Computed values

cubic CeO₂ | harmonic phonons in HSE06 (as a correction to r2SCAN's) | vibrational entropy at 298 K (HSE06) 63.9 J/(mol K) | heat capacity at 298 K in the harmonic approximation (HSE06) 61.2 J/(mol K) | high-to-low edge ratio of the lowest-lying vibrational band gap with the HSE06 hybrid functional (1 for a gapless spectrum) 1.11 | highest zone-centre mode wavenumber from HSE06 neglecting LO/TO splitting 451 cm-1 | minimum phonon frequency ω_min from the HSE06 hybrid functional (negative if imaginary, otherwise 0) 0 cm-1 | HSE06 frequency of the softest zone-centre optic mode (negative when imaginary) 266 cm-1; vs expt.: standard entropy 62.3 J/(mol K) (cubic, 298 K), heat capacity 61.63 J/(mol K), highest zone-centre phonon 464 cm⁻¹ (cubic fluorite, ceramic, 300 K, Raman scattering)
stannite Cu₂ZnSiS₄ [I4̄2m] | harmonic phonons in HSE06 (as a correction to r2SCAN's) | vibrational entropy at 298 K (HSE06) 225.6 J/(mol K) | heat capacity at 298 K in the harmonic approximation (HSE06) 174.4 J/(mol K) | high-to-low edge ratio of the lowest-lying vibrational band gap with the HSE06 hybrid functional (1 for a gapless spectrum) 1.24 | highest zone-centre mode wavenumber from HSE06 neglecting LO/TO splitting 518 cm-1 | minimum phonon frequency ω_min from the HSE06 hybrid functional (negative if imaginary, otherwise 0) 0 cm-1 | HSE06 frequency of the softest zone-centre optic mode (negative when imaginary) 84 cm-1
SrSc₂O₄ [Pnma] | harmonic phonons in HSE06 (as a correction to r2SCAN's) | vibrational entropy at 298 K (HSE06) 130.2 J/(mol K) | heat capacity at 298 K in the harmonic approximation (HSE06) 138.6 J/(mol K) | high-to-low edge ratio of the lowest-lying vibrational band gap with the HSE06 hybrid functional (1 for a gapless spectrum) 1 | highest zone-centre mode wavenumber from HSE06 neglecting LO/TO splitting 654 cm-1 | minimum phonon frequency ω_min from the HSE06 hybrid functional (negative if imaginary, otherwise 0) 0 cm-1 | HSE06 frequency of the softest zone-centre optic mode (negative when imaginary) 89 cm-1
SrGd₂O₄ [Pnma] | harmonic phonons in HSE06 (as a correction to r2SCAN's, with PBEsol's Born charges) | vibrational entropy at 298 K (HSE06) 179.9 J/(mol K) | heat capacity at 298 K in the harmonic approximation (HSE06) 149.1 J/(mol K) | high-to-low edge ratio of the lowest-lying vibrational band gap with the HSE06 hybrid functional (1 for a gapless spectrum) 1.1 | highest zone-centre mode wavenumber from HSE06 neglecting LO/TO splitting 608 cm-1 | minimum phonon frequency ω_min from the HSE06 hybrid functional (negative if imaginary, otherwise 0) 0 cm-1 | HSE06 frequency of the softest zone-centre optic mode (negative when imaginary) 47 cm-1
Zn₂SiO₄-I | harmonic phonons in HSE06 (as a correction to r2SCAN's) | vibrational entropy at 298 K (HSE06) 127.4 J/(mol K) | heat capacity at 298 K in the harmonic approximation (HSE06) 122.5 J/(mol K) | high-to-low edge ratio of the lowest-lying vibrational band gap with the HSE06 hybrid functional (1 for a gapless spectrum) 1.16 | highest zone-centre mode wavenumber from HSE06 neglecting LO/TO splitting 981 cm-1 | minimum phonon frequency ω_min from the HSE06 hybrid functional (negative if imaginary, otherwise 0) 0 cm-1 | HSE06 frequency of the softest zone-centre optic mode (negative when imaginary) 78 cm-1; vs expt.: standard entropy 131.4 J/(mol K) (hexagonal, 298 K), heat capacity 123.3 J/(mol K) (298.15 K, evaluated compilation)
Ag3TaS4 [P-43m] | harmonic phonons in HSE06 (as a correction to r2SCAN's) | vibrational entropy at 298 K (HSE06) 300.0 J/(mol K) | heat capacity at 298 K in the harmonic approximation (HSE06) 183.2 J/(mol K) | high-to-low edge ratio of the lowest-lying vibrational band gap with the HSE06 hybrid functional (1 for a gapless spectrum) 1.34 | highest zone-centre mode wavenumber from HSE06 neglecting LO/TO splitting 413 cm-1 | minimum phonon frequency ω_min from the HSE06 hybrid functional (negative if imaginary, otherwise 0) 0 cm-1 | HSE06 frequency of the softest zone-centre optic mode (negative when imaginary) 42 cm-1
antifluorite Rb₂O | harmonic phonons in HSE06 (as a correction to r2SCAN's) | vibrational entropy at 298 K (HSE06) 130.8 J/(mol K) | heat capacity at 298 K in the harmonic approximation (HSE06) 72.3 J/(mol K) | high-to-low edge ratio of the lowest-lying vibrational band gap with the HSE06 hybrid functional (1 for a gapless spectrum) 1 | highest zone-centre mode wavenumber from HSE06 neglecting LO/TO splitting 166 cm-1 | minimum phonon frequency ω_min from the HSE06 hybrid functional (negative if imaginary, otherwise 0) 0 cm-1 | HSE06 frequency of the softest zone-centre optic mode (negative when imaginary) 105 cm-1; vs expt.: heat capacity 74 J/(mol K) (298.15 K)
MgIn₂O₄ [Imma] | harmonic phonons in HSE06 (as a correction to r2SCAN's) | vibrational entropy at 298 K (HSE06) 133.7 J/(mol K) | heat capacity at 298 K in the harmonic approximation (HSE06) 135.8 J/(mol K) | high-to-low edge ratio of the lowest-lying vibrational band gap with the HSE06 hybrid functional (1 for a gapless spectrum) 1.02 | highest zone-centre mode wavenumber from HSE06 neglecting LO/TO splitting 677 cm-1 | minimum phonon frequency ω_min from the HSE06 hybrid functional (negative if imaginary, otherwise 0) 0 cm-1 | HSE06 frequency of the softest zone-centre optic mode (negative when imaginary) 113 cm-1
MgHfO₃ [R3c] | harmonic phonons in HSE06 (as a correction to r2SCAN's) | vibrational entropy at 298 K (HSE06) 88.5 J/(mol K) | heat capacity at 298 K in the harmonic approximation (HSE06) 94.5 J/(mol K) | high-to-low edge ratio of the lowest-lying vibrational band gap with the HSE06 hybrid functional (1 for a gapless spectrum) 1.33 | highest zone-centre mode wavenumber from HSE06 neglecting LO/TO splitting 767 cm-1 | minimum phonon frequency ω_min from the HSE06 hybrid functional (negative if imaginary, otherwise 0) 0 cm-1 | HSE06 frequency of the softest zone-centre optic mode (negative when imaginary) 160 cm-1